{"formula": "C₂₈H₁₈N₆", "sg": "P1̄, no. 2", "xc": "r²SCAN+rVV10 shifted to the HSE06 gap", "limiting efficiency of a 0.5-micrometre-thick solar cell based on the direct absorption spectrum [%]": 16.4}
{"formula": "CrSnSeF₂", "sg": "P4/mmm, no. 123", "xc": "r2SCAN meta-GGA", "Cr local moment [μB]": 3.05, "Sn local moment [μB]": 0.08, "F local moment [μB]": 0.03}
{"formula": "lanthanum cobalt chromium oxide (LaCo₃Cr₄O₁₂)", "sg": "Im3̄, no. 204", "xc": "r²SCAN+U", "average volume of lanthanum atoms by Bader partitioning [Å^3]": 15.7, "average volume of cobalt atoms by Bader partitioning [Å^3]": 8.8, "average volume of chromium atoms by Bader partitioning [Å^3]": 7.3, "average volume of oxygen atoms by Bader partitioning [Å^3]": 10.6}
{"formula": "Hf4AgAuN2", "sg": "Amm2", "xc": "r2SCAN meta-GGA", "ρλ along the worst axis [×10⁻¹⁶ Ω m²]": 42.7}
{"formula": "K3NaHg2F9", "sg": "P-3m1", "xc": "r2SCAN meta-GGA", "Curie point [K]": 124, "mean-field transition temperature T_MF [K]": 321, "Curie-Weiss temperature θ_CW [K]": 288, "spin-wave bandwidth [meV]": 1360}
{"formula": "wurtzite-derived Mg2SbN3", "sg": "Cmc21", "xc": "DFT (PBEsol)", "cell volume per atom [Å³ per atom]": 13.6}
{"formula": "AgAlSSe", "sg": "I212121", "case": "P substituting for Se, 1 in 8", "xc": "DFT (PBEsol)", "total spin magnetic moment of the cell [μB]": 1, "max. atomic spin moment m_s [μB]": 0.228}
{"formula": "magnesium ruthenium oxide (Mg₂Ru₂O₇)", "sg": "I4₁22, no. 98", "xc": "PBEsol+DMFT at 600 K, paramagnetic", "DMFT mass enhancement": 1.82, "linear specific-heat coefficient γ (DMFT, per f.u.) [mJ/(mol K²)]": 31.4, "largest instantaneous local magnetic moment along one axis from DMFT [μB]": 1.89, "maximum persistent local magnetic moment along one axis in the paramagnetic state (DMFT) [μB]": 0.85, "paramagnetic DFT+DMFT gap [eV]": 0.0}
{"formula": "magnesium iron oxide (Mg₃FeO₄)", "sg": "P1̄, no. 2", "xc": "r²SCAN+U", "electron density-of-states effective mass [m₀]": 4.1, "effective DOS N_c (T = 300 K) [cm⁻³]": 2.1e+20, "energy separation to the next conduction band of the same spin [eV]": 0.10, "hole effective mass [m₀]": 22, "hole density-of-states effective mass [m₀]": 14, "effective density of states in the valence band at room temperature [cm⁻³]": 1.4e+21}
{"formula": "HgSe (mercury selenide)", "sg": "Cmc2₁, no. 36", "xc": "Stillinger-Weber (force field)", "compression modulus [GPa]": 52, "measured": "HgSe (F-43m): bulk modulus 50 GPa"}
{"formula": "V4OF11", "sg": "C2", "xc": "r²SCAN+U", "3d-projected electron count per V site in the occupied bands": 2.9, "occupied V 3d band center relative to the valence band maximum [eV]": -3.03, "2p-projected electron count per O site in the occupied bands": 4.6, "occupied O 2p band center relative to the valence band maximum [eV]": -4.20, "2p-projected electron count per F site in the occupied bands": 5.6, "occupied F 2p band center relative to the valence band maximum [eV]": -5.19}
{"formula": "WMoSe₂S₂", "sg": "P3̄m1, no. 164", "xc": "r²SCAN+rVV10", "average self-force constant of W [N/m]": 412, "average self-force constant of Mo [N/m]": 382, "average self-force constant of Se [N/m]": 200, "average self-force constant of S [N/m]": 215}
{"formula": "CaN2", "sg": "C2/c", "xc": "r2SCAN meta-GGA", "remark": "metallic, and in good metals electrons carry most of the heat", "B/G": 1.91, "longitudinal speed of sound [km s⁻¹]": 6.69, "sound velocity v_T (shear mode) [km s⁻¹]": 3.71, "average sound speed v_avg [km s⁻¹]": 4.14, "θ_D [K]": 525, "lower limit of lattice thermal conductivity [W/(m·K)]": 1.4}
{"formula": "V6C5", "sg": "P3112", "xc": "r2SCAN meta-GGA", "density ρ [g cm⁻³]": 5.69, "energy relative to the most stable decomposition products [meV atom⁻¹]": -25, "E_coh [eV/atom]": 6.67, "total density of states (TDOS) at E_F [per eV per atom]": 0.51}
{"formula": "TaNb₂CN₂", "sg": "P3m1, no. 156", "xc": "PET-OMat-S (machine-learned potential)", "cell volume per atom [Å³ per atom]": 11.3}
{"formula": "C₃₆H₃₆Fe₂O₂S₂Sn", "sg": "P1, no. 1", "xc": "r²SCAN+rVV10", "energy above the ground-state hull [meV atom⁻¹]": 241, "E_coh [eV/atom]": 4.90, "density ρ [g cm⁻³]": 1.75, "formation energy with SOC [eV/atom]": -0.007}
{"formula": "C12H4F6", "sg": "C2/c", "xc": "HSE06 hybrid DFT", "theoretical energy gap [eV]": 4.83}
{"formula": "C₂₀H₂₆N₄O₆", "sg": "P1̄, no. 2", "xc": "r²SCAN+rVV10 shifted to the HSE06 gap", "n(589 nm) at 51° from the a axis": 1.58, "refractive index at 589 nm in a direction 17° from the b axis": 1.75, "refractive index at 589 nm at 32° to the c axis": 1.81}
{"formula": "monoclinic germanium phosphide", "sg": "C2/m, no. 12", "case": "sulfur-on-phosphorus substitution, 4i site at (0.04, 0, 0.33), under the growth conditions most favorable for the defect", "xc": "r²SCAN+rVV10 with HSE06 band edges", "remark": "further charges may be stable", "defect formation energy at the valence band maximum (q = +1) [eV]": 0.39, "defect formation energy at the valence band maximum (q = 0) [eV]": 1.11, "defect formation energy at the valence band maximum (q = -1) [eV]": 1.81}
{"formula": "Ca-Mg-Ag compound CaMgAg", "sg": "Pnma, no. 62", "case": "(100) facet, Ag termination above Mg", "xc": "r2SCAN meta-GGA", "outward relaxation of surface Ag atoms relative to the slab center [Å]": -0.17}
{"formula": "InAsSe", "sg": "Pnma, no. 62", "xc": "r²SCAN+rVV10", "stiffness matrix element C11 [GPa]": 52.8, "stiffness matrix element C12 [GPa]": 14.4, "stiffness matrix element C13 [GPa]": -0.3, "stiffness matrix element C22 [GPa]": 84.0, "stiffness matrix element C23 [GPa]": 18.0, "stiffness matrix element C33 [GPa]": 33.4}
{"formula": "rubidium sodium holmium chloride (Rb₂NaHoCl₆)", "sg": "I4/m, no. 87", "xc": "r²SCAN+rVV10 shifted to the HSE06 gap", "ordinary-ray index of refraction at a wavelength of 589 nm": 1.67, "refractive index at 589 nm for light polarized along c": 1.68}
{"formula": "Fe2Pt3Al", "sg": "Cmmm", "xc": "r2SCAN meta-GGA", "shear modulus [GPa]": 92.2, "modulus of elasticity in tension [GPa]": 242, "transverse contraction ratio": 0.31, "density ρ [g cm⁻³]": 14.3, "modulus of hydrostatic compression [GPa]": 212, "Ranganathan–Ostoja-Starzewski anisotropy index": 0.44}
{"formula": "strontium iron platinum oxide (SrFePtO₆)", "sg": "P312, no. 149", "xc": "r2SCAN meta-GGA", "electron effective mass m* [m₀]": 3.80}
{"formula": "tin vanadium oxide (SnVO₂)", "sg": "C2/m, no. 12", "xc": "r²SCAN+U", "theoretical energy gap [eV]": 0.00}
{"formula": "Cs₂HgClBr₃", "sg": "Immm, no. 71", "xc": "PET-OMAD-S+D3(BJ) (machine-learned potential)", "ΔH_f [eV/atom]": -1.51}
{"formula": "bismuth tungsten oxide (Bi₆WO₁₂)", "sg": "R3̄, no. 148", "xc": "MS0", "ΔH_f [eV/atom]": -1.44}
{"formula": "pentlandite-type Co₈RhS₈", "xc": "r2SCAN meta-GGA", "compression modulus [GPa]": 116}
{"formula": "molybdenum aluminum silicide (MoAlSi)", "sg": "P3₂12, no. 153", "xc": "r2SCAN meta-GGA", "Mo-4d N(E_F) per eV per Mo atom": 1.27, "Al-3p N(E_F) per eV per Al atom": 0.15, "Si-3p N(E_F) per eV per Si atom": 0.11}
{"formula": "NiC₂N₂H₄S₄", "sg": "P2₁/c, no. 14", "xc": "r²SCAN+rVV10 shifted to the HSE06 gap", "optical absorption edge at 1 μm⁻¹ (direct transitions only) [eV]": 3.25, "theoretical energy difference ΔE (absorption onset minus band gap) [eV]": 0.02, "optical absorption edge at 10 μm⁻¹ (direct transitions only) [eV]": 3.74, "α_direct at λ = 589 nm [per μm]": 0.00, "limiting efficiency of a 0.5-micrometre-thick solar cell based on the direct absorption spectrum [%]": 2.5}
{"formula": "Sr3CoIrO6", "sg": "R-3c", "case": "(01-12) surface, ending in half a plane of SrCo over O, from the bulk band edges", "xc": "HSE06 hybrid DFT", "surface ionization potential (IP) [eV]": 3.04}
{"formula": "Ac3Ta2O2N5", "sg": "I4/mmm", "xc": "HSE06 hybrid DFT", "theoretical energy gap [eV]": 1.28}